Within r2SCAN, CuPtSc2 [Fm-3m, no. 225] is found to have a colour CIELAB (L*) of 67, a colour CIELAB (a*) of 5, a colour CIELAB (b*) of 19 and a colour CIELAB (C*) of 19.

Within HSE06, InFe3Sr4O12 [Im-3m, no. 229] is found to have a sizes of the largest moments within atomic spheres (Fe) of 3.26 μB.

C18H10Cl2O2S2 [P-1, no. 2] (at 2 GPa) was studied in evGW0@PBEsol, where its calculated band gap equals 2.8 eV. As measured, C18H10Cl2O2S2 (P-1) at ambient pressure has an optical gap of 2.08 eV (295 K, optical spectroscopy).

the (1 0 0) A15 HgTi3 surface was studied in r2SCAN, where its surface energy equals 1.9 J/m2.

Np2InRb3S6 [C2/m, no. 12] was studied in r2SCAN+rVV10, where its energy above hull equals 50 meV/atom, its cohesive energy equals 4.41 eV/atom, its density equals 5.19 g/cm³ and its formation energy with spin-orbit coupling equals -1.567 eV/atom.

GaRu3V2 [P4/mmm, no. 123] was studied in r2SCAN, where its field gradient Vzz (V) equals 0.99 ×10²¹ V/m², its field gradient's asymmetry (V) equals 0.00, its quadrupole coupling size (V) equals 1.25 MHz, its highest NQR line (V) equals 0.268 MHz, its field gradient Vzz (Ga) equals -3.01 ×10²¹ V/m² and its field gradient's asymmetry (Ga) equals 0.00.

Within r2SCAN, TaNi6Sb [Cmmm, no. 65] is found to have a lowest optical phonon at the zone centre (negative if imaginary) of 90.35 cm⁻¹.

Within r2SCAN, TaPt2 [I4/mmm] is found to have a density of states within about 0.2 eV of the Fermi level of 0.376 states/eV per atom, a mean Fermi velocity of 5.543 10⁵ m/s, a Drude plasma energy (mean over directions) of 4.674 eV, a Drude plasma energy (in the basal plane) of 4.817 eV, a Drude plasma energy (along c) of 4.373 eV and a resistivity times mean free path, ρλ (mean over directions) of 14.34 10⁻¹⁶ Ω m².